Calculated properties

r2SCAN meta-GGA run on cotunnite-type strontium hydride [Pnma] finished: bulk modulus = 39 GPa [experiment: SrH2 (P63/mmc): bulk modulus = 42.4 GPa (extrapolated to zero pressure from above about 7 GPa, at room temperature, by x-ray diffraction under compression, on a powder)]
r2SCAN + spin-orbit coupling run on Ba2CaO2I2 [I4/mmm] finished: spin-orbit-induced spin splitting in the valence band = 0.00 meV, valence-band linear Rashba/Dresselhaus spin-splitting coefficient = 0.00 eV Å, conduction-band spin splitting Δc = 0.00 meV, spin-splitting coefficient α for conduction electrons = 0.00 eV Å
r2SCAN meta-GGA run on Nd2Zn2Te [R-3m] finished: ΔEf = -0.92 eV atom⁻¹
r2SCAN meta-GGA run on silver thioarsenate [I-42m], (100) face, 8.4 Å film finished: calculated VBM–CBM gap = 0.97 eV
r2SCAN meta-GGA run on monoclinic ZrO2 [P21/c], Sr on Zr's site next to Ti on Zr's site finished: lowest energy found at a separation of 4.56 Å relative to the nearest-neighbor pair (charge state -2) = 0.41 eV
r2SCAN+rVV10 run on ordered MgTe0.75Se0.25 [R3m] finished: electron effective mass m* = 0.24 m₀
r2SCAN+U run on Ba2FeWO6 [R-3m] finished: average Bader charge of Ba = 1.62 e, average Bader charge of Fe = 1.49 e, average Bader charge of W = 3.12 e, average Bader charge of O = -1.31 e
r2SCAN meta-GGA run on LiCo5Al6 [Cmmm] finished: spectral width of the indefinite-permittivity range = 0.00 eV, mean interband ε″ (800–2500 nm) = 25
r2SCAN meta-GGA run on NbMnCoPt [Pmmm] finished: logarithmic volume derivative of the magnetic moment = 1.70, modulus of hydrostatic compression = 187 GPa
r2SCAN+rVV10 run on Na4Sn2Bi5 [P2/m], (100) face (remark: perhaps lowered by a distortion) finished: surface energy per unit area = 0.39 J m-2
r2SCAN meta-GGA run on Sc2MgPd2 [P4/mbm] finished: absorption cross section per unit volume of a small sphere in water from 400 to 700 nm = 24 μm²/μm³, absorption cross section per unit volume of a small sphere in water from 700 to 1350 nm = 5.7 μm²/μm³
r2SCAN with HSE06 band edges run on YSi on a CdSe(10-10) substrate (remark: this method failed a lab check: a barrier's change between two contacts on one III–V crystal; this method failed a lab check: a barrier's change between two nitrides or other such compounds on Si or Ge) finished: n-type Schottky barrier = -0.455 eV, p-type Schottky barrier = 1.87 eV
r2SCAN meta-GGA run on SrHf4(PO4)6 [R-3], at 300 K finished: size of cubic forces relative to harmonic forces in per cent for classical thermal motion = 12
vdW-DF-cx run on RbCoF3 [Pm-3m] finished: cell volume per atom = 13.9 Å3/atom
r2SCAN meta-GGA run on Ti5Ga3 [P6_3/mcm], (0001) face, outermost layer half a layer of Ti, subsurface Ti3Ga3 finished: perpendicular relaxation of the outermost titanium atoms away from the slab's central plane = -0.06 Å
HSE06 + spin-orbit coupling run on Mg2TaN3 [Cmc21], electrons finished: absolute Seebeck coefficient S(T = 300 K) at doping level N = 1e+18 cm⁻³ = -516 uV/K, absolute Seebeck coefficient S(T = 300 K) at doping level N = 1e+19 cm⁻³ = -320 uV/K, absolute Seebeck coefficient S(T = 300 K) at doping level N = 1e+20 cm⁻³ = -146 uV/K, absolute Seebeck coefficient S(T = 300 K) at doping level N = 1e+21 cm⁻³ = -59 uV/K
r2SCAN meta-GGA run on NiPt2Cu [I4/mmm] finished: magnetic moment = 0.41 μB/atom
SevenNet-0 (machine-learned potential) run on Sc3NiAl5 [P-62m] (remark: without LO-TO splitting) finished: highest phonon wavenumber at q = 0 (without LO–TO splitting) = 349 cm⁻¹
r2SCAN meta-GGA run on LaMg2PtGe [I4mm] finished: resistivity–mean free path product along the worst axis = 18.0 ×10⁻¹⁶ Ω m²
r2SCAN+rVV10 run on CrB(010) covered by hexagonal C(0001) finished: interface separation energy = 1.16 J m-2, shortest interfacial contact distance = 2.21 Å, contact potential difference Φ(film) − Φ(substrate) = -0.15 eV
r2SCAN+U run on SrV4O8 [C2/m] finished: electron density-of-states effective mass = 5.6 m₀, effective density of states in the conduction band at 300 K = 3.3e+20 cm^-3, energy offset of the next same-spin conduction band = 0.15 eV, separation between the spin-up and spin-down conduction band minima = 0.73 eV, hole effective mass mh* = 2.1 m₀, density of states effective mass of holes = 2.0 m₀
r2SCAN meta-GGA run on MgGa2SiN4 [I-42m] (remark: doubtful: two programs disagree under PBEsol) finished: lattice thermal conductivity parallel to c (300 K) = 79.68 W/m-K
r2SCAN meta-GGA run on La2Cu2Ga [Immm] finished: plasma frequency ωp = 3.73 eV, RMS Fermi velocity = 3.49 ×10⁵ m/s, bulk resistivity × electron mean free path = 13.2 ×10⁻¹⁶ Ω m², ħω_p,min = 3.37 eV, maximum plasma frequency = 4.27 eV, electrical resistivity times electron mean free path (ρ·λ) for transport along the best axis = 10.1 ×10⁻¹⁶ Ω m²
r2SCAN meta-GGA run on Cu2ZrO4 [R-3m] finished: cell volume per atom = 12.6 Å3/atom
r2SCAN meta-GGA run on Mg3In4Ga [I4/mmm] finished: absorption cross section per unit volume of a small sphere in water from 400 to 700 nm = 4.5 μm²/μm³, absorption cross section per unit volume of a small sphere in water from 700 to 1350 nm = 1.2 μm²/μm³
r2SCAN+U run on Tl2CeInCl6 [P2_1/c] finished: net magnetization = 0.035 T
r2SCAN meta-GGA run on Y3Ru2Ge3 [Cmcm] (remark: metallic, and in good metals electrons carry most of the heat) finished: electronic thermal conductivity from the Wiedemann–Franz law at 300 K = 9.4 W/m-K, Pugh's ratio B/G = 1.75, vl = 5.18 km s⁻¹, shear-wave speed cs = 2.95 km s⁻¹, average sound velocity = 3.28 km s⁻¹, θD = 359 K, glass limit of κ_lat = 0.83 W/m-K
r2SCAN+U run on AgNiTc2O8 [C2/m] finished: resistivity–mean free path product along the worst axis = 125 ×10⁻¹⁶ Ω m², charge-current spin polarization Pj = -100 %
r2SCAN+rVV10 run on Fr2SiCl6 [Fm-3m] finished: cell volume per atom = 30.1 Å3/atom
GGA-PBEsol run on ZnCN2 [C2/m] finished: direction-averaged optical dielectric constant = 5.023, polarization-averaged long-wavelength refractive index = 2.241
r2SCAN meta-GGA run on Y2Pt2Cu [Immm] finished: Bader volume averaged over Y sites = 15.4 Å3, Bader volume averaged over Pt sites = 26.4 Å3, Bader volume averaged over Cu sites = 16.8 Å3
r2SCAN meta-GGA run on MgMnCrS4 [C2/c] finished: magnitude of e²qQ/h at the Mn site = 12.1 MHz, highest NQR transition frequency for Mn = 3.57 MHz, Vzz(Cr) = 1.14 ×10²¹ V/m², electric field gradient asymmetry η at the chromium nucleus = 0.45, magnitude of e²qQ/h at the Cr site = 4.13 MHz, highest NQR transition frequency for Cr = 2.13 MHz